DFT results

Crystal; Symmetry; Case; Functional; Result; lab value
NaZnSO4F; C2/c; -; HSE06; "calculated largest energy gap near the Fermi level 6.733 eV; calculated gap between the highest occupied and lowest unoccupied levels 6.733 eV"; -
BaAu2SnGe; P4/nmm; -; r2SCAN; ΔH_f -0.6 eV per atom; -
CeMoN3; Pnma; -; r2SCAN; "mean Bader effective charge Q_B of Ce 2.08 e; mean Bader effective charge Q_B of Mo 2.22 e; mean Bader effective charge Q_B of N -1.44 e"; -
Hf6RhIr5; C2/m; -; r2SCAN; "Re(ε) at 633 nm 6.5; ε″(633 nm) 21"; -
Fd-3m ZnGa2O4(111) on Imma MgB7(001), fit 2; -; -; r2SCAN+rVV10; "work of interfacial separation 3.07 J/m^2; minimum interfacial distance 1.43 Å; interface dipole (ID) -2.69 eV"; -
2H-molybdenum(IV) telluride; P6_3/mmc; Sn atom occupying a Mo lattice site (SnMo), site fraction 1/8; HISS; "calculated gap between the highest occupied and lowest unoccupied levels 0.000 eV; total magnetic moment per cell 0.000 Bohr magnetons; maximum site-projected spin moment 1.257 Bohr magnetons"; -
BaPtZn2Ge; I4mm; -; optB88-vdW; cell volume per atom 22 Å³/atom; -
double perovskite barium indium tantalate; -; -; HSE06; cell volume per atom 14 Å³/atom; -
barium hexagallate (BaGa12O19); P6_3mc; -; r2SCAN; "high-frequency edge of the phonon DOS 758 cm⁻¹; DOS-weighted average phonon frequency ω_av 377 cm⁻¹; first-moment Debye temperature 722 K; widest phononic band gap 11 cm⁻¹; zero-point energy (ZPE) 70.0 meV/atom; specific heat capacity at constant volume c_V (T = 298 K) 0.467 J/g·K"; -
Nb4GaC2; Cmcm; -; r2SCAN; compression modulus 224 GPa; -
NiSBr; Pmmn; -; HSE06; calculated bandgap 0.1 eV; -
C14H8S2; P2_1/c; -; HSE06+D3(BJ); "calculated smallest direct gap 3.434 eV; G_Hill 4.61 GPa; Young's modulus (Voigt–Reuss–Hill average) 12.13 GPa; ν (Hill average) 0.314"; optical gap = 3.25 eV (powder, absorption edge in diffuse reflectance)